DFT results

Formula  Symmetry  Case  Functional  Result  expt.
ordered Hg0.4Cd0.6Cl2  R-3m  -  r2SCAN+rVV10  E_form -1.18 eV/atom  -
ordered CuIn0.5Ga0.5O2  R-3m  -  GGA-PBEsol  D_calc 6.338 g cm⁻³; mean NN distance 1.899 Å; length of lattice vector a 3.137 Å; cell parameter along the c axis 34.63 Å; avg. NN distance at the Ga site (6 neighbors) 2.047 Å  -
Al4NiPt  R-3m  -  r²SCAN  D_calc 6.24 g cm⁻³; E_hull (compound itself excluded from the hull) 52 meV per atom; cohesive energy 4.82 eV/atom; D(EF) 0.38 per eV per atom  -
MgO6Sn2W  R3m  -  HSE  calculated VBM–CBM gap 2.82 eV  -
rhombohedral CoLa2MnO6  -  start: HSE06  G₀W₀@HSE06  bandgap from single-shot GW on top of HSE06 2.63 eV; smallest direct QP gap between same-spin bands from one-shot GW on HSE06 3.34 eV; spin splitting of the conduction band edge (HSE06+G0W0) 0.42 eV; VBM spin splitting (G0W0, HSE06 starting point) 0.33 eV  -
CuRuTiW  P4mm  -  MACE-MPA-0 (machine-learned potential)  lowest q = 0 optical phonon frequency ν_opt (minus sign if imaginary) 118.3 cm⁻¹  -
CN2Nb2Ti  P-3m1  neutral hydrogen in an interstitial position, supercell size: 24 atoms  GGA-PBE  maximum host-atom displacement 0.189 Å  -
MgTeTh2  Fm-3m  wavelength: 633, thickness: 10  GGA-PBEsol  C* (CIE L*C*h) 5; flat-surface solar absorptance 28 %; light transmittance τv of a layer of thickness 10 nm under daylight illumination 23 %; photon-energy span of the hyperbolic band 0.00 eV; polarization-dependent reflectance difference (633 nm) 0 points  -
body-centered cubic Mo  -  -  r²SCAN  resistivity ρ at 300 K 5.4 μΩ cm  resistivity = 5.34 μΩ cm (polycrystal, 293 K, handbook value)
NbS2Se2W  P3m1  -  r²SCAN  DOS within ~0.2 eV of EF 0.441 states/eV per atom  -
Al2Sr  Fd-3m  at the lattice parameters of SrRh2  DFT-LDA  DOS within ~0.2 eV of EF 0.458 states/eV per atom  -
alpha-Ca  -  strained +4.5% in shear between [001] and [110]  GGA-PBEsol  calculated VBM–CBM gap 0.00 eV  unstrained Ca (Fm-3m): band gap = 0 eV (a metal, no gap)
ordered Al0.5Ga0.5N  R-3m  at the lattice parameters of ScGaN2  GGA-PBEsol  calculated VBM–CBM gap 1.09 eV  -
CuZnSTe  R3m  -  r²SCAN  D_calc 5.411 g cm⁻³; mean NN distance 2.353 Å; length of lattice vector a 3.878 Å; avg. NN distance at the Cu site (4 neighbors) 2.395 Å  -
AsS4Tl3  I-43m  -  HSE  calculated minimum direct band gap 2.10 eV  AsS4Tl3 (Pnma): band gap = 1.8 eV
zinc-blende GaP  F-43m  (111) plane strained biaxially by -3%, remaining dimensions unchanged  GW (G₀W₀@PBEsol)  calculated lowest direct band-gap energy E_dir 3.073 eV  unstrained GaP (F-43m): smallest direct gap = 2.9 eV (0 K)
C2N2NiSr  R-3m  -  r²SCAN  D_calc 2.75 g cm⁻³; E_hull (compound itself excluded from the hull) 401 meV per atom; cohesive energy 5.46 eV/atom  -
Cd3STe2  I-4m2  -  PBE0@PBE  calculated VBM–CBM gap 2.04 eV  -
AgCl2Cs  Fddd  -  GGA-PBE  calculated minimum direct band gap 2.71 eV  -
Cu2SiSr  R-3m  -  r2SCAN, from the optical spectrum  intraband plasma frequency 5.12 eV  -
CuH2Na  I-42d  -  r²SCAN  Eb (hydrogenic acceptor) 169.26 meV; hydrogenic acceptor radius 4.6 Å; Eb (hydrogenic donor) 78.86 meV; orbit radius of a donor electron in the hydrogenic model 9.7 Å; static relative permittivity εr screening a point charge 9.5  -
As2Mn3  P42/nmc  -  r2SCAN+rVV10  highest hole effective mass in any crystal direction 27.58 m0; vertical energy spacing from the valence band edge to the next band below 0.00 eV; minimum energy separation to the next conduction band for states near the CBM 0.00 eV; minimum energy spacing between the highest and second-highest valence bands near the band edge 0.00 eV  -
CsCl-type AgCl  -  -  HSE  calculated VBM–CBM gap 2.00 eV  AgCl (Fm-3m): band gap = 3.2 eV (298 K)
Ca5O9  R-3m  -  HSE  net spin moment 0.00 Bohr magnetons per atom  -